First-principles data

r²SCAN gives LiSr7Ir16O48 (Cm) (remark: the magnetic order is undecided) a spontaneous magnetization of 0.00 T.
SCAN predicts that Cs2Te3 (Cmc2_1) has a directional harmonic mean hole mass ⟨1/mh*⟩⁻¹ of 1.236 m₀.
r²SCAN predicts that the Mn3Pd7 (110) surface (C2/m) has a surface energy of 1.76 J m-2.
HSE06 gives Rb2ZnSe2 (Ibam) a computed electronic band gap of 3.17 eV.
r²SCAN predicts that the (112) surface of Cs15NaPd8I16Cl32 (Imm2) has a surface energy of 0.12 J m-2.
r²SCAN predicts that ScMgIn (P3m1) has an unscreened intraband plasma energy of 3.22 eV, an energy of the lowest-lying plasmon of 12.32 eV, an absorptance averaged over the solar spectrum in the opaque limit of 42 %, a VLT (10 nm film) of 21 %, a hyperbolic window width of 0.00 eV and an average interband ε₂ between 800 and 2500 nm of 39.
r²SCAN gives Pt2TiGa (P63/mmc) a shear modulus of 59.6 GPa, a modulus of elasticity of 163 GPa, a Poisson's coefficient ν of 0.36, a density of 13.2 g/cm3, a K of 200 GPa and a universal anisotropy index A^U of 0.92.
r²SCAN gives Li2AgCl3 (Fdd2) a volume of 22.3 A^3/atom.
PBEsol gives TiVTc4 (P4/mmm) a volume of 14.0 A^3/atom.
HSE06 gives Na2LiMnBr6 (P1) a computed Eg (direct) of 1.14 eV.
Experimentally, CaMoO3 (Pnma) has a volume of 11.84 Å³/atom (diffraction). r²SCAN+U predicts that orthorhombic CaMoO3 has a volume of 12.0 A^3/atom.
r²SCAN gives the (10-1) surface of In2W3O12 (Pm) a surface energy of 0.35 J m-2.
r²SCAN predicts that the Si interstitial in SrNbO3 (Pnma) (remark: with one O atom pushed out of its site) has a Si–host binding energy for a single guest atom of -5.17 eV and a relaxation volume of one Si interstitial of 17.6 Å3.
r²SCAN predicts that ScZrAuZn (Pmm2) has a volume of 19.0 A^3/atom.
r²SCAN predicts that Zr4AgZn3 (P4/mmm) (remark: metallic, and in good metals electrons carry most of the heat) has a B/G ratio of 4.55, a vl of 4.46 km s⁻¹, a shear wave velocity of 1.84 km s⁻¹, an average sound speed v_avg of 2.08 km s⁻¹, a characteristic Debye temperature Θ of 233 K and a κph,min of 0.64 W/mK.
PBEsol0 predicts that ordered Sc0.5Ga0.5N (P-3m1) (lattice fixed to that of ScAlN2) has a computed direct gap Eg,dir of 2.621 eV.
SOGGA11 gives Zr2N2Te (Immm) ((001) in-plane biaxial strain of +2%) a volume of 19.8 A^3/atom.
r²SCAN with HSE06 band edges gives ZrGa on GaAs(001) (remark: this method failed its lab check) a barrier height ΦBn of 0.61 eV and a barrier height ΦBp of 0.61 eV.
r²SCAN gives LaSc2O2N (P-3m1) a volume of 12.9 A^3/atom.
r²SCAN gives Ag3Zn2 (C2/m) an electric field gradient Vzz at Zn of -0.85 ×10²¹ V/m², an EFG asymmetry (Zn) of 0.92, an absolute value of the nuclear quadrupole coupling constant of zinc of 2.52 MHz and a highest ν_NQR(Zn) of 0.674 MHz.
r²SCAN predicts that C4H8ClNO2S (P2_1/c) has a r2SCAN gap without SOC of 3.71 eV.
r²SCAN gives CaMnAl4 (Pmma) an electric field gradient Vzz at Ca of 1.24 ×10²¹ V/m², an EFG asymmetry (Ca) of 0.28, an absolute value of the nuclear quadrupole coupling constant of calcium of 1.22 MHz, a highest ν_NQR(Ca) of 0.260 MHz, an electric field gradient Vzz at Mn of 1.67 ×10²¹ V/m² and an EFG asymmetry (Mn) of 0.86.
r²SCAN with HSE06 band edges gives O-site N in potassium beryllium phosphate (KBePO4) (Pna2_1) (4a position with (x, y, z) = (0.25, 0.04, 0.23)) a number of singly occupied orbitals in the +2 charge state of 1, a number of singly occupied orbitals in the +1 charge state of 0.00, a number of singly occupied orbitals in the 0 charge state of 1 and a number of singly occupied orbitals in the -1 charge state of 0.00.
r²SCAN predicts that CaPd2Bi (Fm-3m) has a mean atoms-in-molecules (AIM) charge on Ca of 1.36 e, a mean atoms-in-molecules (AIM) charge on Pd of -0.66 e and a mean atoms-in-molecules (AIM) charge on Bi of -0.05 e.